Simulation summary

Zr$_{20}$Sn$_{13}$ [P2/m] was studied in DFT (r2SCAN), where its density of states at the Fermi level with spin-orbit coupling equals 0.53 per eV per atom.

RbEr(SeO$_{3}$)Cl$_{2}$ [P2$_{1}$/c] was studied in DFT (r2SCAN), where its average volume of rubidium atoms by Bader partitioning equals 29.0 Å^3, its average volume of erbium atoms by Bader partitioning equals 12.9 Å^3, its average volume of selenium atoms by Bader partitioning equals 18.3 Å^3, its average volume of chlorine atoms by Bader partitioning equals 36.5 Å^3 and its average volume of oxygen atoms by Bader partitioning equals 15.2 Å^3.

GaPSeS3 [P1] was studied in DFT (r2SCAN), where its averaged Ga self-IFC equals 170 N/m, its averaged P self-IFC equals 343 N/m, its averaged Se self-IFC equals 141 N/m and its averaged S self-IFC equals 159 N/m.

VTaCN [P31m] was studied in PET-OMat-S (machine-learned potential), where its mean atomic volume equals 10.8 Å³/atom.

Within DFT (PBEsol), Y$_{3}$PdZn$_{2}$ [P4/mmm] is found to have a mean atomic volume of 21.4 Å³/atom.

Ca$_{2}$MgAg [Amm2] was studied in DFT (r2SCAN), where its color coordinate L* equals 91, its a* coordinate in CIELAB color space equals 0.00, its CIELAB b* equals 3 and its C* (CIELAB color) equals 3.

tetragonal perovskite calcium manganate was studied in r2SCAN+U, where its ∂E$_{g}$/∂p equals 32.5 meV/GPa, its calculated V(dE_g/dV) equals -6.31 eV, its calculated a$_{V}$ (lowest direct gap) equals -6.15 eV, its fractional change in magnetic moment per fractional change in volume equals 0.48 and its K equals 194 GPa. Measurements on CaMnO3 (orthorhombic perovskite, Pnma) find a bulk modulus of 154.4 GPa (powder, energy-dispersive XRD under pressure).

Within DFT (r2SCAN), Sc$_{2}$RuPt$_{3}$Si$_{4}$ [P-4m2] is found to have a real part of the dielectric constant at a wavelength of 633 nm of 4.4 and an imaginary relative permittivity (2nk) at 633 nm of 19.